First-principles data

Within r2SCAN+rVV10, BaGa2Te2Se2 (space group Cccm) is found to have a shear modulus of 17 GPa and a Young's modulus of 42 GPa.
Within r2SCAN, Co4MnHf (space group F-43m) is found to have a states at Fermi level with spin-orbit coupling of 1.04 per eV per atom and a cohesive energy with spin-orbit coupling of 4.89 eV/atom.
fluorite-type NbH2 (space group Fm-3m) was studied in r2SCAN, where its elastic constant (C11) equals 284 GPa, its elastic constant (C12) equals 139 GPa and its elastic constant (C44) equals 89.5 GPa.
Within PET-MAD-S 1.6+D3(BJ) (machine-learned potential), Zn2CdMg2S5 (space group I-4m2) (+3% biaxial strain in the (001) plane) is found to have a volume of 21.9 Å³/atom.
Within PBEsol0, Al2Ga2InSb5 (space group I-4m2) is found to have a computed smallest direct gap of 1.655 eV, a shear modulus (Hill average) of 32.58 GPa, a Young's modulus (Hill average) of 82.21 GPa, an elastic constant C11 of 106.7 GPa, an elastic constant C12 of 23.41 GPa and an elastic constant C13 of 42.21 GPa.
Within HSE06, interstitial Ge in CaGe4O9 (space group C2) is found to have a transition level above valence band (+4/+2) of 1.61 eV, a transition level below conduction band (+4/+2) of 3.55 eV, a transition level above valence band (+2/+1) of 4.16 eV and a transition level below conduction band (+2/+1) of 1.00 eV.
VMn3In2C2 (space group P3m1) was studied in r2SCAN, where its net magnetic moment equals 0.99 μB/atom.
ZnAg (space group I4_1/amd) was studied in r2SCAN, where its unscreened plasma energy of free electrons equals 8.43 eV, its least unscreened plasma energy over polarisations equals 6.59 eV, its lowest plasmon equals 8.96 eV, its plasmonic quality −ε1/ε2 at 633 nm equals 1.5, its sunlight absorbed by an opaque piece equals 20 % and its daylight through a 10 nm film equals 28 %.
V3O8H (space group P2_1/m) was studied in r2SCAN+rVV10, where its formation energy equals -2.30 eV/atom.
Within r2SCAN+rVV10, AlBiSCl4 (space group I-4) is found to have a nearest neighbours (Al–Cl) of 2.12 Å and a nearest neighbours (Bi–S) of 2.65 Å.
Within r2SCAN, Rb2Mg2AsBi (space group P4mm) is found to have a mean electron effective mass of 0.13 m_e.
Al2Pd5Y (space group I4/mmm) was studied in r2SCAN, where its mean Bader basin volume (Y) equals 13.6 Å³, its mean Bader basin volume (Pd) equals 20.1 Å³ and its mean Bader basin volume (Al) equals 5.8 Å³.
3R-WS2 (space group R3m) (-2.4% uniaxial strain along [1-100]) was studied in HSE06+D3 (remark: without LO-TO splitting), where its highest zone-center phonon frequency equals 462 cm-1. In the lab, unstrained WS2 (P63/mmc) shows a highest zone-centre phonon of 438.3 cm⁻¹ (powder, 300 K, infrared reflectance).
Hole carriers in AlGaBaO4 (space group C2) was studied in r2SCAN+SOC, where its highest power factor over relaxation time (300 K) equals 8.7 ×10¹⁰ W/(m K² s), its highest power factor over relaxation time (600 K) equals 12 ×10¹⁰ W/(m K² s) and its highest power factor over relaxation time (900 K) equals 12 ×10¹⁰ W/(m K² s).
VMgN2 (space group R-3m) (spins ferromagnetic) was studied in PBEsol, where its formation energy equals -1.08 eV/atom.
Mo4TaHf (space group Cmmm) was studied in r2SCAN, where its elastic constant (C11) equals 358 GPa, its elastic constant (C12) equals 142 GPa, its elastic constant (C13) equals 187 GPa, its elastic constant (C22) equals 363 GPa, its elastic constant (C23) equals 138 GPa and its elastic constant (C33) equals 355 GPa.